| compound | space group | case | theory | remark | calculated bandgap [eV] | measured |
|---|---|---|---|---|---|---|
| monoclinic KSmP$_{2}$S$_{6}$ | P2$_{1}$ | - | hybrid DFT (HSE06) | 4f levels left out | 3.57 | - |
| AgAlO2 | I-42d | - | M06-HF | - | 10.06 | AgAlO2 (Pna21): band gap 2.95 eV (powder) |
| tetragonal SrSiP$_{2}$ | I$\bar{4}$2d | - | DFT (r2SCAN) | - | 1.52 | - |
| monoclinic AuBr$_{3}$ | P2$_{1}$/c | - | RS-DDH | - | 1.32 | - |
| monoclinic Rb$_{2}$Ag$_{2}$ThS$_{4}$ | C2/m | - | hybrid DFT (HSE06) | - | 2.36 | - |
| rhombohedral ScIn(BO$_{3}$)$_{2}$ | R$\bar{3}$ | - | hybrid DFT (HSE06) | - | 5.98 | - |
| Tb3Se4 | I-43d | - | hybrid DFT (HSE06) | 4f levels left out | 0.00 | - |
| trigonal CrPoBr | P3m1 | - | r²SCAN+rVV10 | - | 0.20 | - |
| monoclinic Ag$_{2}$VPO$_{6}$ | C2/m | (100)-plane biaxial strain: +2%, cell clamped out of plane | RS-DDH | - | 3.82 | - |
| orthorhombic AcBr$_{2}$I | Cmcm | - | hybrid DFT (HSE06) | - | 3.80 | - |
| trigonal Pt$_{3}$CuAl$_{6}$ | P3m1 | (11$\bar{2}$0)-oriented surface, 4.2 Å slab | HSE03 | - | 0.00 | - |
| orthorhombic ScAl$_{3}$N$_{4}$ | Amm2 | - | hybrid DFT (HSE06) | - | 4.13 | - |
| CsC2O2 | C2/m | - | HISS+SOC | - | 4.72 | - |
| monoclinic CaBi$_{2}$F$_{8}$ | C2/m | - | DFT (r2SCAN) | - | 4.96 | - |
| Ca3Al2As4 | C2/c | - | r²SCAN+rVV10 | - | 1.38 | - |
| monoclinic BaRh$_{2}$Sn$_{2}$ | P2$_{1}$/c | - | DFT (r2SCAN) | - | 0.00 | - |